Computed values

* LuPd3 (Pm-3m): PBEsol calculated band gap 0.00 eV [experimental value: band gap = 0 eV (a metal, no gap)]
* GeF3 (P-1): r2SCAN energy of formation -2.44 eV per atom